Ru
First ionization potential: 7.36 eV

Tc
First ionization potential: 7.12 eV

H
First ionization potential: 13.60 eV

Tl
First ionization potential: 6.11 eV

Nb
First ionization potential: 6.76 eV

Tm
First ionization potential: 6.18 eV